Simulation summary

According to r2SCAN+rVV10 with HSE06 band edges, the Pnma LaGaO$_3$(001)/Pm$\bar{3}$m SrTiO$_3$(110) heterojunction, fit 2 has a valence band offset E$_v$(LaGaO$_3$) − E$_v$(SrTiO$_3$) of -0.119 eV and a conduction band offset E$_c$(LaGaO$_3$) − E$_c$(SrTiO$_3$) of 2.05 eV.
According to DFT (r2SCAN), Y$_3$Mg$_3$Ir$_2$Pd (P$\bar{6}$2m, no. 189) has an Y 4d orbital occupancy per atom of 2.2, a centroid of the occupied Y 4d PDOS (E$_F$ = 0) of -2.47 eV, an Ir 5d orbital occupancy per atom of 8.4, a centroid of the occupied Ir 5d PDOS (E$_F$ = 0) of -2.44 eV, a Pd 4d orbital occupancy per atom of 9.6 and a centroid of the occupied Pd 4d PDOS (E$_F$ = 0) of -3.56 eV.
At the DFT (r2SCAN) level, Na$_8$ZrO$_6$ (R$\bar{3}$, no. 148) shows a G-modulus of 36 GPa and a modulus of elasticity in tension of 93 GPa.
According to DFT (r2SCAN), ZrFe$_4$P$_2$ (P4$_2$/mnm, no. 136) has a ρ of 6.96 g cm⁻³.
At the DFT (r2SCAN) level, Ce4PaS10 (I4/m) shows a S 3p orbital occupancy per atom of 4.4 and a centroid of the occupied S 3p PDOS (E$_F$ = 0) of -2.75 eV.
According to DFT (r2SCAN), ScNi$_3$ (R$\bar{3}$m, no. 166) has a B$_0$ of 168 GPa.
According to hybrid DFT (HSE06), CrSnF$_4$ (I4$_1$md, no. 109) has a max abs(m) in Cr atomic spheres of 3.17 Bohr magnetons.
At the DFT (r2SCAN) level, Pd$_2$Pt$_9$In (P4/mmm, no. 123) shows a DOS at E$_F$ with SOC of 1.30 per eV per atom.
According to r2SCAN+U shifted to the HSE06 gap, SrFeCr$_2$O$_8$ (C2/m, no. 12) has a refractive index n for 589 nm light polarised nearly perpendicular to (010) of 1.44, a n at 589 nm along the indicatrix axis 37° from the crystallographic c axis of 1.56 and a refractive index at 589 nm for light polarized at 38° to a of 2.25.
At the DFT (r2SCAN) level, Ni$_{15}$SnGe$_4$ (P4/mmm, no. 123) shows a net spin moment with SOC of 0.49 μB per formula unit.
At the r2SCAN+rVV10 level, C$_6$H$_{16}$Cl$_4$N$_2$O$_4$Pd (P$\bar{1}$, no. 2) shows a calculated E$_g$ of 2.13 eV.
According to r2SCAN with HSE06 band edges, Eu replacing Sr in strontium thioaluminate (Fddd, no. 70) (crystallographic site 8a located at 0.12, 0.12, 0.12) has a zero-phonon line for electron capture in charge state +1 of 3.66 eV, a reorganization energy for electron capture by the q = +1 defect of 0.28 eV, a ⟨ħω⟩ (e⁻ capture, initial q = +1) of 36 meV, a lower-bound estimate of the Huang–Rhys parameter S for electron trapping in charge state +1 of 7.8, a classical barrier for electron capture by multiphonon emission at a center of charge +1 of 10.02 eV and a photoluminescence peak energy for radiative recombination of a conduction-band electron with the defect in charge state +1 of 3.38 eV.
According to r2SCAN+U, BaLa$_4$Cr$_4$TiO$_{15}$ (Cmmm, no. 65) has a hole mass parallel to the c-axis of 2.9 m_0 and a hole effective mass along a of 7.4 m_0.
At the r2SCAN+rVV10 level, Zr$_3$TiN$_4$O$_2$ (Cm, no. 8) (remark: doubtful: the cell and its end members may not have kept one structure) shows an excess enthalpy over a mechanical mixture of C2/m Ti$_2$N$_2$O and C2/m Zr$_2$N$_2$O of -6.047 meV atom⁻¹.
At the hybrid DFT (HSE06) level, the O 1s core level of BiNbO4 (Pnna) shows a VBM-referenced binding energy (BE) of 526.59 eV.
Experiment gives LiNiPO4 (Pnma) a = 10.032, b = 5.854, c = 4.677 Å (olivine, single crystal, 300 K, Pnma setting, diffraction, on the paper's own axes). At the r2SCAN+rVV10 level, LiNiPO4 (Pnma) shows a unit-cell edge length a of 9.955 Å, a b of 5.816 Å and a c lattice constant of 4.655 Å.
At the DFT (r2SCAN) level, Ti$_3$PdPt$_2$In$_2$Al (Amm2, no. 38) shows a C44 of 70.0 GPa, a C55 of 78.3 GPa and a C66 of 73.8 GPa.
Experimentally, PbS (Fm-3m) has a refractive index of 3.91. Experimentally, PbS (cubic, Fm-3m) has an electronic permittivity of 17.2. At the r2SCAN shifted to the HSE06 gap + spin-orbit coupling level, lead(II) sulfide (Cmcm, no. 63) shows a long-wavelength refractive index of 3.66, a clamped-ion dielectric permittivity ε(∞) of 13.4, a refractive index n (λ = 589 nm) of 4.50, a birefringence in the long-wavelength limit of 0.647, a Δn(589 nm) of 0.927 and a lowest photon energy with direct absorption coefficient α$_{dir}$ ≥ 1 μm⁻¹ of 1.34 eV.
According to DFT (r2SCAN), the (010) surface of ScAl7O12 (Pc) has a surface energy γ of 2.98 J/m^2.
At the DFT (r2SCAN) level, Sc2InS (R3m) shows an Im ε$_{inter}$ at ħω = 3 eV of 8.9 and an Im ε$_{inter}$ at ħω = 5 eV of 7.1.
At the r2SCAN+U+rVV10 level, AcMn$_2$I$_8$ (C2/m, no. 12) shows an average Bader charge of Mn of 1.15 e, an average Bader charge of Ac of 2.05 e and an average Bader charge of I of -0.54 e.
At the r2SCAN+rVV10 level, AgBiSnS$_3$ (P2$_1$/m, no. 11) shows an Ag 4d orbital occupancy per atom of 9.8, a band center ε_4d − E$_{VBM}$ of occupied Ag states of -3.90 eV, a Bi 6s orbital occupancy per atom of 2.0, a band center ε_6s − E$_{VBM}$ of occupied Bi states of -10.38 eV, a Bi 6p orbital occupancy per atom of 2.2 and a Sn 5s orbital occupancy per atom of 1.9.
According to DFT (r2SCAN), La$_2$MgInN (P4/mmm, no. 123) has a C11 of 143 GPa, a C12 of 27.8 GPa, a C13 of 52.3 GPa, a C33 of 91.6 GPa, a C44 of 62.3 GPa and a C66 of 35.1 GPa.
At the DFT (r2SCAN) level, NaAlMo2O8 (C2/c) shows an α$_h$ of 7.84 and a mean energy of the longitudinal polar phonons of 59 meV.